According to DFT-PBE, fcc La in Fm-3m has a constant-pressure heat capacity (Cp) at 300 K of 26.09 J/(mol K) and an entropy S at T = 298.15 K of 58.08 J/(mol K). In the lab, La (P63/mmc) shows a standard entropy of 56.98 J/(mol K) (298 K). In the lab, La (hexagonal close packed, P63/mmc) shows a heat capacity of 27.1 J/(mol K) (298 K).

According to DFT-PBEsol, trigonal YAlN2 in P3m1 has a constant-pressure heat capacity (Cp) at 300 K of 74.28 J/(mol K), an entropy S at T = 298.15 K of 70.88 J/(mol K), an isotropically averaged refractive index n(λ → ∞) of 2.501 and a birefringence Δn (ne − no) of -0.136.

At the DFT-PBEsol level, trigonal BeMgZnTe3 in P3m1 shows a constant-pressure heat capacity (Cp) at 300 K of 138.30 J/(mol K), an entropy S at T = 298.15 K of 215.94 J/(mol K) and an isotropically averaged refractive index n(λ → ∞) of 2.717.

According to PET-OMAD-S (machine-learned potential), gray tin (elemental tin) (Sn) has a constant-pressure heat capacity (Cp) at 300 K of 24.21 J/(mol K) and an entropy S at T = 298.15 K of 45.24 J/(mol K). As measured, Sn (Fd-3m) has a heat capacity of 6.13 cal/(mol K) (grey tin, 283.7 K) and a standard entropy of 44.8 J/(mol K) (gray, diamond, 298 K, third-law calorimetry).

At the DFT-PBEsol level, tetragonal KInSe2 in I4/mcm shows a constant-pressure heat capacity (Cp) at 300 K of 99.64 J/(mol K), an entropy S at T = 298.15 K of 170.08 J/(mol K) and an isotropically averaged refractive index n(λ → ∞) of 2.478.

At the DFT-PBEsol level, rock-salt muriate of potash (KCl) in Fm-3m (at a pressure of 4 GPa) shows a constant-pressure heat capacity (Cp) at 300 K of 48.64 J/(mol K) and an entropy S at T = 298.15 K of 72.68 J/(mol K). Experimentally, KCl (Fm-3m) at ambient pressure has a heat capacity of 51.3 J/(mol K) (298.15 K, evaluated compilation) and a standard entropy of 82.6 J/(mol K) (298.15 K, evaluated compilation).

At the DFT-PBEsol level, cubic Ba (barium metal) in Im-3m (at a pressure of 3 GPa) shows a constant-pressure heat capacity (Cp) at 300 K of 25.60 J/(mol K) and an entropy S at T = 298.15 K of 60.21 J/(mol K). When Ba (Im-3m) at ambient pressure is measured, the heat capacity is 28.1 J/(mol K) (298 K) and the standard entropy is 63 J/(mol K) (298 K).